Computed values

We ran r²SCAN on HfZnSi (space group Pnma) and found that its shortest Zn–Si bond length is 2.45 Å and its shortest Hf–Si bond length is 2.74 Å.
When Ca3PdAs2 (space group Pnma) is calculated with r²SCAN, the formation energy relative to the convex hull is 0.0 meV atom⁻¹, the E_coh is 3.90 eV/atom and the ρ is 4.32 g/cc.
When C14H8S2 (space group P2_1/c) is calculated with r²SCAN+D3(BJ), the lattice parameter along the a axis is 11.65 Å, the cell length b is 5.852 Å, the ρ is 1.544 g/cc, the average nearest-neighbour interatomic distance is 1.214 Å and the β (conventional cell) is 105.3 °. In experiments on it, a = 11.809, b = 5.854, c = 7.96 Å (single crystal, 123 K, single-crystal X-ray diffraction, on the paper's own axes).
We ran r²SCAN+U on Tl2CuCo3F12 (space group P1) and found that its avg. Bader charge (Tl) is 0.92 e, its avg. Bader charge (Cu) is 1.46 e, its avg. Bader charge (Co) is 1.85 e and its avg. Bader charge (F) is -0.74 e.